Computed values

formula & symmetry & system & expt. & method & remark & result \\
\hline
In4GaP2Sb3 & R3m & +2.4% biaxial strain in the (0001) plane & - & DFT (LDA) & - & calculated energy band gap 0.0 eV \\
Ca3Cd4In2 & C2/m & - & - & DFT (r2SCAN) & - & average distance from the Cd site to the atoms in its nearest-neighbour shell 3.148 Å \\
Cs3K2CeF9 & P-3m1 & - & - & DFT (r2SCAN) & - & energy above the hull (EAH) 39 meV atom⁻¹; cohesive energy (E_coh) 4.35 eV atom⁻¹; density ρ 3.80 g/cm3 \\
W2B & I4/mcm & Zr_W defect, 1-in-16 replacement & - & DFT (r2SCAN) & - & a 5.588 Å; lattice constant c 4.791 Å; mean dopant–neighbour distance over the 15 closest atoms 2.810 Å; volumetric strain based on volume per atom 1.647 % \\
La4Ag3Au & Pm & - & - & DFT (r2SCAN) & - & average volume of lanthanum atoms by Bader partitioning 26.1 Å^3; average volume of silver atoms by Bader partitioning 29.9 Å^3; average volume of gold atoms by Bader partitioning 32.7 Å^3 \\
AgSbS2 & Pnma & at a temperature of 300 K & - & r²SCAN+rVV10 & - & median v_g of heat-carrying phonons along the κ_max direction 1.3 km s⁻¹; median lifetime of phonons carrying heat along the best-conducting direction 3.2 ps \\
ferroelectric LiTaO3 & R3c & - & volume 10.57 Å³/atom (293 K, diffraction) & OFR2 & - & volume 11 Å³ per atom \\
AgCr3O9 & C2221 & - & - & r²SCAN+U & - & Ag 4d projected DOS at the Fermi level (states/eV per Ag atom) 0.11; Cr 3d projected DOS at the Fermi level (states/eV per Cr atom) 0.42; O 2p projected DOS at the Fermi level (states/eV per O atom) 0.10 \\
MgSn2ZnSe4 & P-42m & - & - & HSEsol & - & calculated lowest direct bandgap 1.151 eV; directionally averaged hole effective mass (harmonic mean) 0.411 mₑ \\
Dy5Mo2O12 & C2 & - & - & r²SCAN+U & - & total magnetization excluding 4f moments 0.00 μB per formula unit \\
MgAu2Al & Cm & - & - & DFT (r2SCAN) & - & calculated energy band gap 0.0 eV \\
TaIr & P21/m & - & - & DFT (r2SCAN) & - & interband ε_2 averaged over 800–2500 nm 24 \\
Pd6CuAl & P4/mmm & - & - & DFT (r2SCAN) & - & ε″ (interband, 0.5 eV) 87; ε″ (interband, 0.75 eV) 55; ε″ (interband, 1 eV) 26; ε″ (interband, 1.25 eV) 22; ε″ (interband, 1.5 eV) 23; ε″ (interband, 2 eV) 18 \\
W2RuSe4 & P-1 & - & - & DFT-PBEsol & - & lowest zone-centre optic mode frequency (negative when imaginary) 84.16 cm^-1 \\
Si0.51B0.32Al0.17OxNy glass (N/(N+O) = 0.09) & - & - & - & r²SCAN with HSE06's shift & a learned potential made the glass & calculated Tauc bandgap E_g 6.659 eV; refractive index at a wavelength of 633 nm 1.530 \\
RbAlP2S7 & C2 & - & - & hybrid DFT (HSE06) & - & calculated min. direct gap 3.68 eV; calculated E_g (with SOC) 3.68 eV \\
Ca2La3Ge5 & C2/m & - & - & DFT (r2SCAN) & - & calculated energy band gap 0.0 eV \\
Ba2SrPt7B2 & R-3m & - & - & DFT (r2SCAN) & - & calculated energy band gap 0.0 eV \\
RhAsS & P213 & at a temperature of 600 K & - & DFT (r2SCAN) & - & median free path ℓ of the phonons that carry heat 63 nm; median group velocity v_g of the heat carriers 3.4 km s⁻¹; τ_median of heat-conducting phonons 16 ps \\
AgScSeS & Cm & - & - & DFT (r2SCAN) & - & electron effective mass for density of states calculations 0.72 mₑ; CB effective density of states at 300 K 1.5e+19 per cm³; energy offset of the second conduction band from the first 1.47 eV; effective mass (holes) 0.37 mₑ; valence band DOS mass 0.46 mₑ; effective valence band density of states (300 K) 7.9e+18 per cm³ \\
BaSrPd4In2 & P-6m2 & - & - & DFT (r2SCAN) & - & ε″ (interband, 0.5 eV) 49; ε″ (interband, 0.75 eV) 17; ε″ (interband, 1 eV) 9.1; ε″ (interband, 1.25 eV) 5.8; ε″ (interband, 1.5 eV) 4.5; ε″ (interband, 2 eV) 7.4 \\
Ru3Pt electrode on SiO2 & - & - & - & DFT (r2SCAN) & a learned potential made the glass & effective metal work function 4.623 eV; Φ_m of the separated electrode 4.850 eV; work per unit area to separate the interface without relaxation 0.704 J m⁻² \\
HgCN2 & P21/c & uniaxially strained by +2.4% along [001] & - & hybrid DFT (HSE06) & - & calculated energy band gap 3.2 eV \\
Rb2BaI4 & I-42d & - & - & hybrid DFT (HSE06) & - & calculated energy band gap 4.8 eV \\
Mg3Al13 & Amm2 & - & - & DFT (r2SCAN) & - & a 8.161 Å; length of lattice vector b 8.174 Å; lattice constant c 8.149 Å \\
SrCa2Pd7B2 & R-3m & - & - & DFT (r2SCAN) & - & CIE 1976 lightness 80; CIELAB a* -3; CIELAB b* 6; colour coordinate C* (CIELAB) 7 \\
NbGa2Al & I-4m2 & - & - & DFT (r2SCAN) & - & bulk modulus B_0 139 GPa \\
Ru3Ir & Pmmn & - & - & DFT (r2SCAN) & - & DOS(E_F) (with SOC) 0.78 per eV per atom; cohesive energy with SOC 6.23 eV atom⁻¹ \\
Ca8Pd2Sb & C2/m & - & - & DFT (r2SCAN) & - & DOS at the Fermi level 0.55 per eV per atom \\
Pd2NiGa & Fmmm & - & - & r²SCAN+SOC & - & μ_orb of Ni (spins ∥ b) 0.047 μ_B \\
PdCoO2(01−12) with a NiAl(110) overlayer & - & - & - & r²SCAN+rVV10 & - & interfacial distance 1.56 Å \\
Cu3(PO4)F3 & R3 & - & - & DFT (r2SCAN) & - & elastic constant C11 61.6 GPa; elastic constant C12 25.9 GPa; elastic constant C13 31.5 GPa; elastic constant C33 109 GPa; elastic constant C44 15.2 GPa; elastic constant C14 9.8 GPa \\